First-principles data

triclinic Ge3PO4F3 [P1] was studied in DFT-r2SCAN, where its formation energy equals -2.00 eV per atom. Within DFT-PBEsol, CaLaTi4Ir6 [I4/mmm] is found to have a formation energy of -0.72 eV per atom. Within DFT-r2SCAN, cubic LaY3O6 [Ia-3] is found to have a formation energy of -3.80 eV per atom. Within r2SCAN+SOC, orthorhombic IrRu2 [Immm] is found to have a formation energy of 0.00 eV per atom. Within DFT-r2SCAN, tetragonal CrCoIr6 [P4/mmm] is found to have a formation energy of -0.10 eV per atom. Within r2SCAN+rVV10, rhombohedral Ca2SbAt [R-3m] is found to have a formation energy of -1.38 eV per atom. LaMnO3 [Pnma] was studied in r2SCAN+U, where its formation energy equals -3.01 eV per atom. In experiments on it, the formation enthalpy is -1425 kJ/mol (298.15 K, experimental standard enthalpy). γ-TiAl was studied in r2SCAN+rVV10, where its formation energy equals -0.44 eV per atom. As measured, it has a formation enthalpy of -72.7 kJ/mol. orthorhombic HfMoN2 [Pmmn] was studied in DFT-PBEsol, where its formation energy equals -1.11 eV per atom. monoclinic La3Ni3Ge [C2/m] was studied in DFT-r2SCAN, where its formation energy equals -0.41 eV per atom. trigonal In2GaAs2Sb [P-3m1] was studied in DFT-PBEsol, where its formation energy equals -0.02 eV per atom. Within r2SCAN+rVV10, monoclinic SnNbF6 [P21/c] is found to have a formation energy of -3.01 eV per atom. Bi2O3 [P-3m1] was studied in BLYP, where its formation energy equals -1.21 eV per atom. When Bi2O3 (P21/c) is measured, the formation enthalpy is -577 kJ/mol (298 K). Within r2SCAN+D3(BJ)-ATM, hexagonal Zr3Ti3Sn2Si [P-62m] is found to have a formation energy of -0.70 eV per atom. Within DFT-r2SCAN, orthorhombic Mg6IrCu5 [Cmmm] is found to have a formation energy of -0.12 eV per atom. rhombohedral CdAlSbS [R3m] was studied in r2SCAN+rVV10 (remark: doubtful: it includes the strain energy of another functional's geometry), where its formation energy equals -0.57 eV per atom. Within DFT-HSE06, monoclinic Ag2SiTe3 [C2/c] is found to have a formation energy of -0.03 eV per atom. trigonal SrCa2Te3 [P-3m1] was studied in DFT-PBEsol, where its formation energy equals -1.68 eV per atom. tetragonal Al2WO6 [P42/mnm] was studied in DFT-r2SCAN, where its formation energy equals -2.85 eV per atom. Within LAK, Ni2HfSi [Pmma] (remark: doubtful: it includes the strain energy of another functional's geometry) is found to have a formation energy of -0.49 eV per atom. Within DFT-r2SCAN, hexagonal Ti3V2Ge3 [P63/mcm] is found to have a formation energy of -0.68 eV per atom. Within DFT-r2SCAN, trigonal TlRaIO6 [P312] is found to have a formation energy of -1.18 eV per atom. Within DFT-r2SCAN, cubic Rb2LiScF6 [Fm-3m] is found to have a formation energy of -3.60 eV per atom. Within DFT-r2SCAN, rhombohedral LiSbS2 [R-3] is found to have a formation energy of -0.77 eV per atom. trigonal Ba5Rh2O9 [P321] was studied in DFT-r2SCAN, where its formation energy equals -2.25 eV per atom. rhombohedral TlSrSBr [R3m] was studied in r2SCAN+rVV10, where its formation energy equals -1.68 eV per atom. ZnHfF6 [P-31c] was studied in SevenNet-0 (machine-learned potential), where its formation energy equals -3.22 eV per atom. Y2O2IBr [C2/m] was studied in r2SCAN+D3(BJ), where its formation energy equals -3.23 eV per atom. monoclinic Rb2HfCl2Br4 [C2/m] was studied in DFT-r2SCAN, where its formation energy equals -2.09 eV per atom. Within DFT-PBEsol, rhombohedral AlBNAs [R3m] is found to have a formation energy of -0.60 eV per atom. cubic Ba2NiIrO6 [Fm-3m] was studied in r2SCAN+U, where its formation energy equals -2.00 eV per atom. Within r2SCAN+rVV10, monoclinic C14H12MnN6O6 [P21/c] is found to have a formation energy of -0.38 eV per atom.